PET-OMAD-S (machine-learned potential) gives NaCl-type BaS an average linear thermal expansion coefficient at 300 K of 13.18 10⁻⁶/K, a Grüneisen γ(300 K) of 1.392, a Cp (300 K) of 48.96 J/(mol K) and an entropy at 298.15 K of 80.84 J/(mol K). Experiment gives it a linear thermal expansion coefficient of 12 10⁻⁶/K (cubic, 298 to 1273 K), a heat capacity of 49.4 J/(mol K) (298.15 K, evaluated compilation) and a standard entropy of 18.7 cal/(mol K) (298.15 K, low-temperature calorimetry).

PET-OMAD-S (machine-learned potential) gives tetragonal ZnMg2Te3 (I-4m2, #119) a lowest Γ-point phonon frequency excluding acoustic modes (imaginary reported as negative) of 43.44 cm^-1, an average linear thermal expansion coefficient at 300 K of 6.069 10⁻⁶/K, a Grüneisen γ(300 K) of 0.561, a Cp (300 K) of 142.44 J/(mol K) and an entropy at 298.15 K of 238.56 J/(mol K).

PBEsol, quasi-harmonic to first order, at constant pressure predicts that cubic MgHo3C (Pm-3m, #221) has a constant-pressure heat capacity at 300 K calculated with PBEsol of 121.5 J/(mol K).

r2SCAN, harmonic, at constant volume gives rhombohedral Hf3Lu2Ba3O12 (R3, #146) a molar heat capacity at constant volume at 298 K (harmonic, r²SCAN) of 412 J/(mol K).

r2SCAN, harmonic gives Ta4N5 (I4/m) a r2SCAN first phonon gap ω_top/ω_bottom (no gap = 1) of 1.61, a zero-point energy EZP from r2SCAN phonons of 68.9 meV per atom and a r2SCAN vibrational entropy at 298 K of 181.8 J/(mol K).

DFT (PBEsol) predicts that V3W (Fm-3m) has an average linear thermal expansion coefficient at 300 K of 6.788 10⁻⁶/K, a Grüneisen γ(300 K) of 1.605, a Cp (300 K) of 96.20 J/(mol K) and an entropy at 298.15 K of 115.44 J/(mol K).

PET-OMAD-S (machine-learned potential) predicts that cubic OsSi (Pm-3m, #221) has an average linear thermal expansion coefficient at 300 K of 8.189 10⁻⁶/K, a Grüneisen γ(300 K) of 2.404, a Cp (300 K) of 45.30 J/(mol K) and an entropy at 298.15 K of 54.14 J/(mol K).

DFT (PBEsol) predicts that tetragonal ordered AlP0.5As0.5 (P-4m2, #115) has a lowest Γ-point phonon frequency excluding acoustic modes (imaginary reported as negative) of 114.0 cm^-1, an average linear thermal expansion coefficient at 300 K of 3.311 10⁻⁶/K, a Grüneisen γ(300 K) of 0.480, a Cp (300 K) of 42.82 J/(mol K) and an entropy at 298.15 K of 48.96 J/(mol K).

r2SCAN+rVV10, harmonic, at constant volume gives InNbF6 (R-3) a molar heat capacity at constant volume at 298 K (harmonic, r²SCAN) of 168.8 J/(mol K).

PBEsol, quasi-harmonic to first order, at constant pressure, with the electrons' part, if any gives V-phase AlSc2Si2 a constant-pressure heat capacity at 300 K calculated with PBEsol of 112.5 J/(mol K).

DFT (PBEsol) gives InBN2 (P-4m2) an average linear thermal expansion coefficient at 300 K of 5.488 10⁻⁶/K, a Grüneisen γ(300 K) of 1.330, a Cp (300 K) of 64.80 J/(mol K) and an entropy at 298.15 K of 55.12 J/(mol K).

r2SCAN, harmonic predicts that trigonal ScCuS2 (P3m1, #156) has a r2SCAN first phonon gap ω_top/ω_bottom (no gap = 1) of 1, a zero-point energy EZP from r2SCAN phonons of 39.0 meV per atom and a r2SCAN vibrational entropy at 298 K of 115.6 J/(mol K).